First-principles data

## orthorhombic Ga2BN2P (Imm2, No. 44), under uniaxial strain of +2% in the [001] direction
PET-MAD-S 1.6 (machine-learned potential) results
average lattice thermal conductivity at 300 K: 70.75 W/mK
average κL at 300 K (isotopically pure): 76.02 W/mK

## tetragonal AlN (P42/mnm, No. 136), 12 GPa
DFT-r2SCAN results
average lattice thermal conductivity at 300 K: 285.7 W/mK
κ_lat ⊥ c at 300 K: 246.6 W/mK
lattice thermal conductivity in the c direction at 300 K: 363.9 W/mK
average κL at 300 K (isotopically pure): 286.1 W/mK
measured: AlN (P63mc) at ambient pressure: thermal conductivity = 170 W/(m K) (manufacturer's data), thermal conductivity = 285 W/(m K) (295 K)

## rhombohedral MgCN2 (R-3m, No. 166)
DFT-PBEsol results
remark: doubtful: it relaxed to a cell whose proportions differ from the given one's by over 8%
average lattice thermal conductivity at 300 K: 25.54 W/mK
average κL at 300 K (isotopically pure): 26.27 W/mK